DFT results

barium gallium aluminum selenide (BaGaAlSe₄) (P4/nbm)
functional: DFT-HSE06
theoretical band gap: 2.9 eV

Gd₄O₄Se₃ (Amm2)
functional: DFT-HSE06
theoretical band gap: 2.1 eV
expt.: Gd4O4Se3 (C2/m): band gap = 1.46 eV (powder, diffuse reflectance)

fcc gold, -0.75% uniaxial strain along [111]
functional: DFT-r2SCAN
theoretical band gap: 0.0 eV
expt.: unstrained Au (Fm-3m): band gap = 0 eV (a metal, no gap)

CaHf2GeO7 (Cmcm)
functional: HSEsol
theoretical band gap: 6.1 eV

C2HgN2Se2 (P21/c), -3% uniaxial strain along [010]
functional: HSEsol
theoretical band gap: 3.1 eV

calcium gold oxide (CaAuO₂) (C2/m)
functional: DFT-r2SCAN
theoretical band gap: 1.6 eV

thallium cerium protactinium sulfide (Tl₂Ce₂PaS₆) (C2/m)
functional: r2SCAN+rVV10
theoretical band gap: 0.5 eV

intermetallic ZrIn₂Ga (P4/mmm)
functional: HSE12s
theoretical band gap: 0.0 eV

Rb2Cu(H2P2O7)2·2H2O (P-1)
functional: DFT-r2SCAN
theoretical band gap: 1.5 eV

CdVPd2 (P4/mmm), on the lattice of MgVPd2
functional: mBEEF
theoretical band gap: 0.0 eV

barium ruthenium zinc nitride (Ba₂RuZnN) (P4/mmm)
functional: HISS+SOC
theoretical band gap: 0.0 eV

WPt (Pmma), on the lattice of VPt
functional: WC
theoretical band gap: 0.0 eV